DFT results

Hg1 I2 Mn1 (space group R$\bar{3}$m) by r2SCAN+U+rVV10 -> E$_{f}$ -0.6 eV atom⁻¹
ordered CaSe$_{0.8}$Te$_{0.2}$ (space group Immm) by r2SCAN meta-GGA -> E$_{f}$ -2.2 eV atom⁻¹
Ti2Pd2Cu2GaAl (space group P-4m2) by r2SCAN meta-GGA -> E$_{f}$ -0.5 eV atom⁻¹
Pt2Se3 (space group Cmcm) by HSE06 hybrid DFT (remark: doubtful: it includes the strain energy of another functional's geometry) -> E$_{f}$ -0.4 eV atom⁻¹
C18H26N2Se2Sn (space group C2) by r2SCAN+rVV10 -> E$_{f}$ -0.1 eV atom⁻¹
chalcostibite CuSbS2 (space group Pnma) by r2SCAN+rVV10 -> E$_{f}$ -0.3 eV atom⁻¹; vs measured: formation enthalpy = -126.9 kJ/mol, or -0.3288 eV/atom (powder, 298 K, EMF with a Cu+ solid electrolyte)
Co1 Mo1 Ti4 (space group Amm2) by r2SCAN meta-GGA -> E$_{f}$ -0.1 eV atom⁻¹
Al11 Cu10 H1 O24 Si1 (space group Pm) by r2SCAN+U+rVV10 -> E$_{f}$ -2.4 eV atom⁻¹
Ag2 Hg1 Se3 Sn1 Te1 (space group Cm) by PBEsol+D3 (remark: doubtful: it includes the strain energy of another functional's geometry) -> E$_{f}$ -0.1 eV atom⁻¹
Co1 O6 Os1 Pb1 (space group P312) by r2SCAN+U -> E$_{f}$ -1.2 eV atom⁻¹
MgRh6In5 (space group Cmmm) by r2SCAN meta-GGA -> E$_{f}$ -0.6 eV atom⁻¹
strontium metasilicate (space group P$\bar{1}$) by DFT (PBEsol) -> E$_{f}$ -3.1 eV atom⁻¹; vs measured: SrSiO3 (C2/c): formation enthalpy = -1633.9 kJ/mol (298 K)
Ba3 Co1 Cu2 La6 (space group P$\bar{3}$1c) by r2SCAN+rVV10 -> E$_{f}$ 0.1 eV atom⁻¹
Nb3AlC2 (space group P63/mmc) by r2SCAN meta-GGA -> E$_{f}$ -0.6 eV atom⁻¹
ordered In$_{0.8}$Ga$_{0.2}$Pb (space group P4/m) by r2SCAN meta-GGA -> E$_{f}$ 0.0 eV atom⁻¹
Ce4 Cu1 In3 (space group P4/mmm) by optPBE-vdW (remark: doubtful: it includes the strain energy of another functional's geometry) -> E$_{f}$ -0.3 eV atom⁻¹